{"compound": "zinc hexathiohypodiphosphate (Zn2P2S6)", "space_group": "P-1", "method": "r²SCAN+rVV10 shifted to the HSE06 gap", "refractive index at long wavelengths": 2.40, "electronic permittivity": 5.78, "refractive index at 589 nm": 2.52, "birefringence at long wavelengths": 0.314, "birefringence at 589 nm": 0.356, "Abbe number": 17}
{"compound": "MoPd3", "space_group": "Pmmn", "method": "r²SCAN", "calculated band gap [eV]": 0.0}
{"compound": "trizinc divanadate (Zn3V2O8)", "space_group": "R-3m", "system": "-1% (0001) biaxial strain", "method": "RS-DDH", "calculated smallest direct gap [eV]": 5.218, "experiment": "unstrained Zn3V2O8 (Cmce): band gap 2.96 eV (powder, UV-vis absorption edge with integrating sphere)"}
{"compound": "Fm-3m Ac(100) on Im-3m Ra(100)", "method": "r²SCAN+rVV10", "work of separation [J/m²]": 0.70, "shortest distance across [Å]": 3.75, "contact potential [eV]": 0.26}
{"compound": "SrMnN2", "space_group": "P21/c", "method": "r²SCAN", "distance to the next valence band of its spin [eV]": 0.00}
{"compound": "Sn0.7In0.2Zn0.1O1.8 glass", "method": "r²SCAN+rVV10", "remark": "a learned potential made the glass; this method failed its lab check; its conductivities tend to be low", "Allen-Feldman thermal conductivity (100 K) [W/(m K)]": 0.427, "Allen-Feldman thermal conductivity (150 K) [W/(m K)]": 0.568, "Allen-Feldman thermal conductivity (200 K) [W/(m K)]": 0.666, "Allen-Feldman thermal conductivity (250 K) [W/(m K)]": 0.735, "Allen-Feldman thermal conductivity (400 K) [W/(m K)]": 0.843, "Allen-Feldman thermal conductivity (500 K) [W/(m K)]": 0.875}
{"compound": "LiLuNiSi", "space_group": "F-43m", "method": "TASK", "hole mass (harmonic mean over directions) [m_e]": 0.286}
{"compound": "BaThBr6", "space_group": "Pmma", "method": "r²SCAN+rVV10", "formation energy [eV/atom]": -2.1}
{"compound": "SrNi(SO4)2", "space_group": "R-3", "system": "300 K", "method": "r²SCAN+U", "lattice thermal conductivity [W/(m K)]": 2.5, "isotopically pure lattice thermal conductivity [W/(m K)]": 2.5, "lattice thermal conductivity in 100 nm grains [W/(m K)]": 2.1, "lattice thermal diffusivity [mm²/s]": 1.1, "isochoric heat capacity [MJ/(m³ K)]": 2.35, "heat capacity weighted anharmonic linewidth percent of frequency": 2.5}
{"compound": "SrScIn4O8", "space_group": "R3m", "method": "r²SCAN", "colour CIELAB (L*)": 31, "colour CIELAB (a*)": -4, "colour CIELAB (b*)": -14, "colour CIELAB (C*)": 14}
{"compound": "CdZn3S4", "space_group": "P-43m", "system": "N-on-S substitution (N_S)", "method": "r²SCAN with HSE06 band edges", "remark": "further charges may be stable", "zero phonon line (electron capture at charge 0) [eV]": 2.35, "relaxation energy (electron capture at charge 0) [eV]": 0.45, "mean phonon energy (electron capture at charge 0) [meV]": 34, "lower bound on the Huang Rhys factor (electron capture at charge 0)": 13.2, "classical barrier to nonradiative capture (electron capture at charge 0) [eV]": 2.01, "emission peak if radiative (electron capture at charge 0) [eV]": 1.90}
{"compound": "Ca3La2Ir2", "space_group": "C2/m", "method": "r²SCAN", "field gradient Vzz (La) [×10²¹ V/m²]": -3.19, "quadrupole coupling size (La) [MHz]": 15.9, "highest NQR line (La) [MHz]": 3.36}